DFT results

Cl1 Li1 (space group F4̄3m, no. 216) / r2SCAN, of the electrons alone, at long wavelengths / optical anisotropy Δn: 0.000 / refractive index n: 1.552 [experimental value: Cl1 Li1 (rocksalt, Fm-3m): refractive index = 1.66 (single crystal)]
Ag2 Ba1 S2 (space group R3̄m, no. 166) / r2SCAN / high-frequency dielectric constant ε∞ (r2SCAN): 6.77
B2 V1 Zr1 (space group P4/mmm, no. 123) / SevenNet-l3i5 (machine-learned potential) / c44: 53.72 GPa / Poisson's ratio (Voigt–Reuss–Hill average): 0.233 / longitudinal sound speed in the polycrystalline material: 7.468 km/s / polycrystalline transverse sound velocity: 4.406 km/s / θD from the mean sound velocity: 623.6 K
C1 Hf3 N2 (space group P3̄m1, no. 164) / r2SCAN, for the best-conducting or the mean polarisation (remark: above a zero of ε1 at 2.66 eV that is too damped to count) / ħω_p of the lowest plasmon (most conductive polarisation or polarisation average): 19.19 eV
Cu1 Hf1 Si2 (space group P4/nmm, no. 129) / r2SCAN+rVV10 / mass per unit volume: 8.28 g cm⁻³ / decomposition energy ΔEd (compound minus competing phases): 7 meV/atom / cohesive energy per atom: 5.61 eV per atom / N(EF): 0.34 per eV per atom
hcp Ag (space group P63/mmc), started as hcp / MEAM (force field) / volume per atom: 16.9 Å³/atom [experimental value: volume = 17.81 Å³/atom (diffraction)]
Ag1 Cu1 O2 (space group P2₁/c, no. 14) / r2SCAN / mass per unit volume: 7.30 g cm⁻³ / cohesive energy per atom: 3.60 eV per atom
D022 TiAl₃ (space group I4/mmm, no. 139), +0.8% uniaxial strain along [001] / r2SCAN / frequency of the lowest Γ-point optical mode (negative values denote imaginary frequencies): 202.7 1/cm
In1 Rh1 Sm1 (space group P6̄2m, no. 189) / PBE / formation energy per atom: -0.72 eV per atom
Mg1 Te2 (space group R3̄m, no. 166) / PBEsol / volume per atom: 32.3 Å³/atom [experimental value: Mg1 Te2 (Pa-3): volume = 28.89 Å³/atom (diffraction)]
Ge1 I1 Sb1 Se2 (space group C2/m, no. 12) / optB86b-vdW / volume per atom: 28.5 Å³/atom
Li1 Os1 (space group P6̄m2, no. 187) / r2SCAN / net spin moment: 0.00 μ_B/atom
Al1 B1 N2 (space group P4̄m2, no. 115) / PBEsol / frequency of the lowest Γ-point optical mode (negative values denote imaginary frequencies): 423.5 1/cm / direction-averaged lattice contribution to the thermal conductivity at 300 K: 114.7 W m⁻¹ K⁻¹ / basal-plane (⊥ c) lattice thermal conductivity at T = 300 K: 122.9 W m⁻¹ K⁻¹ / c-axis κ_lat at 300 K: 98.40 W m⁻¹ K⁻¹ / orientation-averaged phonon thermal conductivity at 300 K for isotopically pure material: 117.5 W m⁻¹ K⁻¹
Co1 F4 Li1 (space group Cc, no. 9) / r2SCAN / formation energy per atom: -2.51 eV per atom
La1 O6 Ta1 Ti1 (space group C2/c, no. 15) / PBE / formation energy per atom: -3.17 eV per atom
TiCoSi (space group Pnma) / r2SCAN / formation energy per atom: -0.76 eV per atom
Al1 Cu2 In1 O4 (space group P3̄m1, no. 164) / PBE+U+D3(BJ) / frequency of the lowest Γ-point optical mode (negative values denote imaginary frequencies): 39.24 1/cm
Al1 Nd1 Ni4 (space group Cmmm, no. 65) / r2SCAN / mass per unit volume: 7.86 g cm⁻³ / decomposition energy ΔEd (compound minus competing phases): -26 meV/atom / N(EF): 0.43 per eV per atom
CsMoAsO6 (space group P43) / r2SCAN / theoretical Kane energy parameter of the lowest vertical band-to-band transition: 0.22 eV
antiperovskite Na₃OCl / r2SCAN / a: 4.458 Å / mass per unit volume: 2.258 g cm⁻³ / average distance from each atom to its closest neighbor: 2.413 Å / shortest bond length from Na to its first coordination sphere: 2.229 Å / distance from sodium to the furthest atom in its first coordination sphere: 2.229 Å [experimental value: a = 4.492 Å (295 K, powder X-ray diffraction)]
Au5 Cd1 Gd1 (space group I4̄m2, no. 119) / r2SCAN / formation energy per atom: -0.47 eV per atom
Ir1 Na2 O4 (space group P1̄, no. 2) / r2SCAN / volume per atom: 13.4 Å³/atom
ZnCoW2O8 (space group P2) / r2SCAN+U / maximum on-site magnetic moment: 2.61 Bohr magnetons / saturation magnetization: 0.00 T / energetic preference for ferromagnetism over the lowest-lying alternative ordering: -2 meV per magnetic atom
defect chalcopyrite CdGa₂S₄, at 3 GPa / PBEsol / reciprocal of the direction-averaged inverse hole effective mass: 0.407 mₑ / isotropic shear modulus μ (Hill approximation): 24.53 GPa / aggregate Young's modulus Y (VRH): 63.94 GPa / c11: 74.20 GPa / c12: 37.77 GPa [experimental value: CdGa2S4 (I-4) at ambient pressure: hole mass = 0.59 m_e (single crystal, 10 K, analysis of measured exciton spectra)]